Simulation summary

| formula | symmetry | functional | result | measured |
|---|---|---|---|---|
| ordered YSc0.5Al0.5N2 | R-3m | PET-OMat-S (machine-learned potential) | minimum optical phonon frequency ω_min at the Γ point (imaginary modes negative) 97.85 cm⁻¹; isotropic average of the lattice thermal conductivity tensor at 300 K 4.653 W/m-K; lattice thermal conductivity perpendicular to the c axis at 300 K 5.002 W/m-K; lattice thermal conductivity parallel to c (300 K) 3.956 W/m-K; average lattice thermal conductivity of the isotopically pure crystal at 300 K 4.654 W/m-K | - |
| NbPtAu | I4mm | r2SCAN | E_form -0.43 eV per atom | - |
| BaMg2V2O8 | I4_1/acd | r2SCAN | average volume per atom 12.5 Å³/atom | volume 12.55 Å³/atom (diffraction) |
| tetragonal LiMnO2 | I4_1/amd | r²SCAN+U | crystallographic density Dx 4.22 g/cm³ | LiMnO2 (orthorhombic, Pmmn): density 4.2 g/cm³ |
| TlAtF6 | R-3 | r2SCAN | E_form -1.91 eV per atom | - |
| Br2O | Pna21 | HSE06 | theoretical minimum direct band gap 2.67 eV | - |
| KZnP | P2_13 | r2SCAN | magnetic moment 0.00 μ_B/atom | - |
| beta-Er2Si2O7 | - | PET-OMat, quasi-harmonic to first order (on a structure that the potential relaxed and DFT didn't) | MLIP-predicted CLTE at T = 300 K, averaged over the three axes 2.2 ppm/K; mean linear thermal expansion coefficient from 300 to 1000 K predicted by a machine-learning potential 3.4 ppm/K; Grüneisen γ (300 K, ML potential) 0.41 | linear thermal expansion coefficient 4.3 10⁻⁶/K (polycrystal, 295 to 1523 K, dilatometry up to 1250 °C) |